Computed values

monoclinic Mg12Ni23VO36 (magnesium nickel vanadium oxide) (space group Cm, no. 8), pH: 7 by a Pourbaix diagram (r²SCAN+U, with tabulated energies of ions and oxides) → thermodynamic driving force for aqueous decomposition at pH 7 and a potential of 1.23 V 0.26 eV atom⁻¹, dissolved plus gaseous atom fraction on an O- and H-free basis (pH = 7, E = 1.23 V) 90 %, volume of O-bearing solid corrosion products normalized to the volume of material consumed (pH 7, 1.23 V) 0.2